Computed values

1. Ir3Sc2Y (space group P4/mmm): PBEsol (remark: doubtful) N(E) within ~0.2 eV of EF 0.293 states/eV per atom
2. hexagonal Mn3Ge (space group P63/mmc), +0.8% biaxial strain in the (0001) plane: LDA (VWN) N(E) within ~0.2 eV of EF 1.417 states/eV per atom, spin polarization near EF -6.46 %, highest spin magnetic moment among all atomic sites 2.785 μB; vs experimental value: unstrained Mn3Ge (hexagonal, breathing kagome, P63/mmc): ordered moment 2.2 μB (for Mn, 10 K, polarized neutron diffraction)